DFT results

r2SCAN+rVV10 predicts that PdCsCl3 in Ibam, #72 (remark: without LO-TO splitting) has a highest phonon wavenumber at q = 0 (without LO–TO splitting) of 353 cm^-1.

DFT (LDA) predicts that B2NP in P-4m2, #115 (remark: doubtful: it includes the strain energy of another functional's geometry) has a heat of formation of -0.57 eV/atom.

As measured, In0.25Ga0.75N (alloy, P63mc) has a band gap of 2.55 eV (film, 105 nm, 295 K, optical transmission). hybrid DFT (HSE06) gives a random substitutional alloy of Ga0.75In0.25N in P63mc, #186 a calculated band gap including spin-orbit coupling of 2.32 eV and a calculated band gap bowing parameter of 1.35 eV.

When As2SO6 (phase not stated) is measured, the formation enthalpy is -1194.3 kJ/mol (298.15 K). r2SCAN+rVV10 gives As2SO6 in P21212, #18 a heat of formation of -1.33 eV/atom.

r2SCAN+rVV10 predicts that P213 RuGe(110) on Fd-3m Si(110) has a work of interfacial separation of 2.60 J/m2, a shortest film–substrate distance of 2.30 Å and an interface dipole barrier of 0.189 eV.

SevenNet-0 (machine-learned potential) gives Cr2Ge2STe3 in R3m, #160 (remark: doubtful: it relaxed to a cell whose proportions differ from the given one's by over 8%) an elastic stiffness constant C44 of 26.07 GPa, an isotropic Poisson ratio (VRH) of 0.354, a polycrystalline P-wave velocity of 3.888 km/s, a speed of sound (shear waves, polycrystal) of 1.846 km/s and an elastic Debye temperature θ_D of 216.8 K.

DFT (r2SCAN) gives BiTlCs2F6 in Fm-3m, #225 a band gap pressure coefficient of -153 meV/GPa, a calculated dE_g/d ln V of 5.03 eV, a calculated dE_g^dir/d ln V of 5.03 eV and an incompressibility K of 33.0 GPa.

DFT (r2SCAN) gives Ho2InGe2 in P4/mbm (remark: metallic, and in good metals electrons carry most of the heat) a ratio of bulk modulus to shear modulus of 2.23, a longitudinal acoustic velocity of 3.70 km/s, a shear wave velocity of 1.96 km/s, a mean sound speed of 2.19 km/s, a Debye temperature θ_D of 231 K and a minimum lattice thermal conductivity κ_min of 0.53 W/(m K).

DFT (r2SCAN) gives SnBaNa2O4 in I-42m, #121 an electron mass m* in the basal (ab) plane of 0.44 m0 and an electron effective mass m_e* along the c direction of 0.38 m0.

DFT (r2SCAN) predicts that BeMgF4 in Ia-3d, #230 has a K_0 of 85 GPa.

DFT (r2SCAN) predicts that Ag2CO3 in P21/m, #11 has an electronic contribution to the dielectric constant of 4.23, a vibrational part of the static dielectric constant of 8.25, a RI of 2.06, a n_max − n_min of 0.181, a reflectance in the transparent region below the gap of 0.120 and an electronic polarizability of 9.29 Å³ per formula unit.

DFT (r2SCAN) predicts that Cu3VSe2S2 in Cmm2 has a mass-specific isochoric heat capacity at 298 K of 0.390 kJ/(kg K).

r2SCAN+rVV10 gives Cu2K2GeBr6 in C2/m, #12 an energy above hull (E_hull) of 71 meV/atom, a cohesion energy of 3.05 eV/atom and a mass density of 3.88 g/cm3.

r2SCAN+rVV10 and r2SCAN predicts that C5H4MgN2O5 in P21, #4 has a hole Fröhlich coupling constant of 5.66 and a ⟨ħω_LO⟩ of 69 meV.

r2SCAN+rVV10 gives Ba2Ge2Se5 in Pnma a calculated energy band gap of 1.57 eV.

DFT (r2SCAN) gives Zr3HfS6 in C2/m, #12 a Hf 5d projected DOS at the Fermi level (states/eV per Hf atom) of 0.59, a Zr 4d projected DOS at the Fermi level (states/eV per Zr atom) of 0.99 and a S 3p projected DOS at the Fermi level (states/eV per S atom) of 0.11.